Simulation summary

[MACE-MPA-0 (machine-learned potential)] BaSnZrTiO6 [P4mm]: volume = 14.7 Å³ per atom
[r²SCAN] Zr₃Ir₂CuZn₂Al [Amm2]: absorption of a small sphere in water (400 to 700 nm) = 14 μm²/μm³, absorption of a small sphere in water (700 to 1350 nm) = 4.3 μm²/μm³
[r²SCAN] ruthenium gallium germanide (Ru₄Ga₃Ge) [Pmmm]: colour CIELAB (L*) = 67, colour CIELAB (a*) = -5, colour CIELAB (b*) = -12, colour CIELAB (C*) = 13
[r²SCAN] BiAuO3 [Pbcm], at 300 K: cubic forces at classical thermal displacements percent of harmonic = 15, four phonon percent of heat carrying phonons scattering = 18, tunnelling percent of conductivity = 23
[r²SCAN+rVV10] Al₂TeSe₂ [Cc]: density = 4.19 g/cm³, energy above competing phases = 46 meV/atom, cohesive energy = 3.89 eV/atom
[r²SCAN] intermetallic La₂Ag₃Au₂ [C2/m] (remark: metallic, and in good metals electrons carry most of the heat): bulk over shear modulus = 3.37, longitudinal sound speed = 3.28 km/s, transverse sound speed = 1.51 km/s, mean sound speed = 1.70 km/s, Debye temperature = 177 K, minimum lattice thermal conductivity = 0.43 W/(m K)
[r²SCAN+rVV10] Cs2SnSe3 [C2/m]: volume = 39.3 Å³ per atom [expt.: volume 41.20 Å³/atom (diffraction)]
[vdW-DF-cx] intermetallic Zn₂GaAl₂ [P2/m], with the lattice vectors of Mg₂GaAl₂: density of states within about 0.2 eV of the Fermi level = 0.401 states/eV per atom
[r²SCAN] bismuth oxide (Bi₄O₇) [P1̄]: strongest infrared line = 193 cm-1, strongest infrared line's intensity = 1121 km/mol, total infrared intensity = 11148 km/mol, highest polar longitudinal frequency = 639 cm-1
[r²SCAN] Ba₂RuO₂Se₂ [C2/m], T = 300 K: frequency below which heat is carried (50%) = 50 cm-1, frequency below which heat is carried (90%) = 141 cm-1
[r²SCAN] intermetallic CePdIn₄ [Cmcm] (remark: doubtful): volume = 23.8 Å³ per atom
[r²SCAN+U] calcium vanadium oxide (Ca₃VO₄) [Pm3̄m]: net magnetic moment = 0.00 μB per atom
[r²SCAN] (010)-oriented Ag₂Cu₂TeO₆ surface [C2/m], AgCuO₂-terminated, with TeO₂ beneath: empty surface states below conduction bottom = 0.63 eV, tensile surface stress averaged over directions = -0.2 N/m
[r²SCAN+rVV10] MgSb₂Te₄ [R3̄m]: shear modulus = 19.5 GPa, Young's modulus = 49.0 GPa, Poisson ratio = 0.25, density = 5.92 g/cm³, hydrostatic bulk modulus = 31.0 GPa, universal anisotropy index = 0.90
[HSE] amorphous La2Si2O7, interstitial Al, mean over sites (remark: this method missed its lab check; a learned potential made the glass; only 2 of 6 sites gave a value): vertical level above valence band (charge +2 to +1) = 5.12 eV, vertical level below conduction band (charge +2 to +1) = 0.91 eV
[r²SCAN] intermetallic NiPd₂Pt [P4mm]: plasma frequency = 6.60 eV, rms Fermi velocity = 5.77 ×10⁵ m/s, resistivity times mean free path = 7.45 ×10⁻¹⁶ Ω m², lowest plasma frequency = 5.87 eV, highest plasma frequency = 6.94 eV, resistivity times mean free path along best axis = 6.69 ×10⁻¹⁶ Ω m²
[r²SCAN] Sr4Al6O12Te [I-43m]: quadrupole coupling size (Al) = 4.99 MHz, highest NQR line (Al) = 1.50 MHz, field gradient Vzz (O) = 2.23 ×10²¹ V/m², field gradient's asymmetry (O) = 0.73, quadrupole coupling size (O) = 1.38 MHz, highest NQR line (O) = 0.383 MHz
[G0W0+BSE] C4H20B4Cl2N2O6 [P-1], +2.4% uniaxial strain along [010]: binding energy of the lowest direct exciton = 2.452 eV, energy of the lowest bright exciton = 5.355 eV, refractive index at 589 nm with excitons = 1.573
[r²SCAN+rVV10] strontium lanthanum gallium oxide (Sr₂LaGaO) [P4/mmm]: interband ε2 (3 eV) = 7.3, interband ε2 (5 eV) = 4.7
[r²SCAN] IrPS [P2₁3]: mean on site force constant (Ir) = 368 N/m, mean on site force constant (P) = 300 N/m, mean on site force constant (S) = 255 N/m
[r²SCAN] silver copper fluoride (Ag₃CuF₈) [R3̄m], gold dopant on a copper site (Au_Cu), 1-in-4 replacement (remark: doubtful): substitution energy = 2.81 eV
[r²SCAN] zinc-blende GaP, vacancy-assisted diffusion of substitutional arsenic on phosphorus sites, 1- charge state: migration barrier (in all three dimensions) = 2.56 eV, top of the highest hop in which the guest moves = 2.37 eV
[r²SCAN] K2ZnPt2O6 [C2/m]: field gradient Vzz (K) = -4.33 ×10²¹ V/m², field gradient's asymmetry (K) = 0.09, quadrupole coupling size (K) = 6.32 MHz, highest NQR line (K) = 3.16 MHz, field gradient Vzz (Zn) = 4.68 ×10²¹ V/m², field gradient's asymmetry (Zn) = 0.03
[r²SCAN+SOC] CaFe2PN [Cmcm]: magnetic anisotropy constant = 1.82 MJ/m³, magnetic anisotropy energy = 0.38 meV per magnetic atom
[HSE06+D3(BJ)] hafnium titanium vanadium telluride (HfTiVTe₆) [P3m1], (0001) biaxial strain, ε∥ = +1.6%, ε⊥ = 0: largest spin moment on one atom = 1.906 μB
[r²SCAN] intermetallic TiWMn₂ [Fm3̄m]: colour CIELAB (L*) = 84, colour CIELAB (a*) = 0.00, colour CIELAB (b*) = 2, colour CIELAB (C*) = 2
[HSE06+SOC] magnesium zinc tin selenide (MgZnSnSe₄) [I4̄], negative charge carriers (e⁻): highest power factor over relaxation time (with a coefficient of at least 100 microvolt per K, 300 K) = 1.8 ×10¹⁰ W/(m K² s), highest power factor over relaxation time (with a coefficient of at least 100 microvolt per K, 600 K) = 4.9 ×10¹⁰ W/(m K² s), highest power factor over relaxation time (with a coefficient of at least 100 microvolt per K, 900 K) = 21 ×10¹⁰ W/(m K² s)
[r²SCAN] TiNi4Cu [F-43m]: reflectance (450 nm) = 63 %, reflectance (550 nm) = 59 %, reflectance (633 nm) = 66 %, reflectance (650 nm) = 67 %
[r²SCAN+rVV10] R-3m NaN3(01-12) on I-42d CuInSe2(103): work of separation = 0.354 J/m², shortest distance across = 2.32 Å, interface dipole = -2.02 eV
[r²SCAN] AgMg2AlS4 [I-42m]: strongest infrared line = 430 cm-1, strongest infrared line's intensity = 983 km/mol, total infrared intensity = 2981 km/mol, highest polar longitudinal frequency = 478 cm-1
[the Bethe-Salpeter equation (on r²SCAN's bands)] Cd(NH3)2Cl2 [Cmm2]: binding energy of the lowest singlet exciton by the Bethe-Salpeter equation = 0.617 eV, height of the first bright exciton above the lowest singlet = 388 meV, separation of the lowest singlet from the first that isn't dark = 388 meV, height of the lowest singlet exciton above the lowest triplet = 373.8 meV
[HSE] ScAuSnS₂Se [Cmcm], lead dopant on a gold site (Pb_Au), 1-in-6 replacement: calculated gap between filled and empty levels = 0.000 eV